Simulation summary

[HISS] Pt5AgSe [P4/mmm, no. 123]: calculated bandgap = 0.00 eV
[r2SCAN+rVV10] Sr5GeSb2 [Pnma]: mean Bader basin volume V_Bader of Sr = 23.0 Å³, mean Bader basin volume V_Bader of Ge = 52.6 Å³, mean Bader basin volume V_Bader of Sb = 58.2 Å³
[r2SCAN meta-GGA] BaLaGe [P4/nmm, no. 129]: electric field gradient (EFG) Vzz at barium nuclei = 0.41 ×10²¹ V/m², EFG asymmetry parameter η at the Ba site = 0.09, magnitude of e²qQ/h at the Ba site = 2.37 MHz, highest Ba NQR frequency = 1.18 MHz, electric field gradient (EFG) Vzz at lanthanum nuclei = -11.3 ×10²¹ V/m², EFG asymmetry parameter η at the La site = 0.02
[r2SCAN meta-GGA] KGeTaO5 [P21/c, no. 14]: mean atomic volume = 15.4 Å3/atom [experiment: KGeTaO5 (Pna21): volume = 15.31 Å³/atom (diffraction)]
[r2SCAN+rVV10] BaYCuTe3 [Cmcm, no. 63], absolute temperature 300 K: cubic anharmonic force as a percentage of the harmonic force at classical thermal displacements = 21, percent 4-phonon contribution to τ⁻¹ of heat-carrying phonons = 13, coherences' conductivity κC as a percentage of total lattice thermal conductivity = 9
[HSE06 hybrid DFT] RuPt2 [Immm, no. 71]: frequency of the lowest Γ-point optical mode (negative values denote imaginary frequencies) = 103.7 1/cm
[PET-OMat-S (machine-learned potential)] SrSiAs2 [I-42d, no. 122]: C44 = 16.88 GPa, ν (Hill average) = 0.329, longitudinal wave velocity of the polycrystalline aggregate = 3.920 km s⁻¹, polycrystalline shear wave velocity = 1.979 km s⁻¹, elastic Debye temperature θD = 223.1 K
[r2SCAN+rVV10] P4/mmm Ca3BN3(110) on P2/c YTaO4(001): work of separation (WoS) = 1.28 J/m2, minimum distance across the interface d_min = 2.00 Å, interface dipole (ID) = -1.80 eV
[HSE06 hybrid DFT] TiO2-II [Pbcn, no. 60], (110) slab, film thickness 7.0 Å: VBM depth below vacuum = 8.57 eV [experiment: TiO2 (P42/mnm): surface ionisation energy = 7.67 eV (single crystal, (110) face, UPS work function plus XPS valence-band edge)]
[r2SCAN+rVV10 with HSE06 band edges] P63/mmc InSe(0001) on Fm-3m Ar(111): valence-band edge of the film above that of the substrate = 5.21 eV, conduction-band edge of the film above that of the substrate = -4.08 eV
[PET-MAD-S 1.6 (machine-learned potential)] Cd8S7O [P3m1, no. 156]: mean atomic volume = 24.0 Å3/atom
[r2SCAN meta-GGA] TiV3Mo3 [P-1, no. 2]: elastic constant C45 = -9.4 GPa, elastic constant C46 = -18.9 GPa, elastic constant C56 = 0.2 GPa